Computed values

1. Zn<sub>2</sub>Be<sub>2</sub>NaP<sub>3</sub> [R3m, #160], R3m-type order, 50% pairs of dissimilar atoms: HSE06 hybrid DFT calculated E<sub>gap</sub> 0.96 eV
2. niobium subcarbide [Pbcn, #60]: r2SCAN meta-GGA calculated E<sub>gap</sub> 0.00 eV [measured: NbC0.5 (alloy, orthorhombic): band gap 0 eV (a metal, no gap)]
3. NbTaHf<sub>2</sub>C<sub>4</sub> [Cmmm, #65]: HSE12s+SOC calculated E<sub>gap</sub> 0.00 eV
4. CuPtSrSb<sub>2</sub> [P4/nmm, #129]: r2SCAN meta-GGA calculated E<sub>gap</sub> 0.00 eV
5. FrCl<sub>3</sub> [Pnma, #62]: HSE06 hybrid DFT calculated E<sub>gap</sub> 3.81 eV
6. MoScO<sub>4</sub> [C2/m, #12]: r²SCAN0 calculated E<sub>gap</sub> 2.79 eV
7. SnZnPdRu [Pmmm, #47]: HSE06 hybrid DFT calculated E<sub>gap</sub> 0.00 eV
8. ScZn<sub>2</sub>LiSe<sub>4</sub> [I-42m, #121], at p = 1 GPa: r2SCAN meta-GGA calculated E<sub>gap</sub> 2.56 eV
9. double half-Heusler Ti2FeNiSb2 [I-42d]: HSE06 hybrid DFT calculated E<sub>gap</sub> 1.05 eV
10. CuRhTe<sub>4</sub> [P2/m, #10]: HSE06 hybrid DFT calculated E<sub>gap</sub> 0.00 eV
11. V<sub>3</sub>Mn<sub>2</sub>O<sub>8</sub> [C2/m, #12]: HSE06 hybrid DFT calculated E<sub>gap</sub> 1.94 eV
12. ScTl<sub>2</sub>RbBr<sub>6</sub> [R-3, #148]: HSE06 hybrid DFT calculated E<sub>gap</sub> 4.20 eV
13. Sc0.492Y0.508N [Fm-3m], random alloy: HSE06 hybrid DFT calculated E<sub>gap</sub> 1.04 eV
14. TiSn2PtSe8 [P2/m]: DFT-LDA (remark: doubtful: the gap is so narrow that the bands may be crossed or inverted) calculated E<sub>gap</sub> 0.02 eV
15. MoW<sub>3</sub>S<sub>8</sub> [P-6m2, #187]: GW (G₀W₀@r²SCAN) calculated E<sub>gap</sub> 1.41 eV [measured: Mo0.25W0.75S2 (alloy, P63/mmc): optical gap 1.9 eV (1 layer, reflectance contrast at room temperature)]
16. MgCdTe2 [R3m], -1% uniaxial strain along [0001]: HSE06 hybrid DFT calculated E<sub>gap</sub> 2.18 eV